DFT results

Compound; Case; Functional; Longitudinal acoustic velocity (polycrystalline average) [km/s]; vt (polycrystal) [km/s]; θD from the mean sound velocity [K]; experimental value
cubic strontium difluoride; under 12 GPa; PET-OMAD-S (machine-learned potential); 6.033; 2.845; 395.1; "SrF2 (Fm-3m) at ambient pressure: transverse speed of sound 2.852 km/s (260 K, Hill average of single-crystal elastic constants), Debye temperature 380 K (from elastic constants, ultrasonic elastic constants at low temperature); SrF2 (fluorite, Fm-3m) at ambient pressure: longitudinal speed of sound 5.21 km/s (polycrystal)"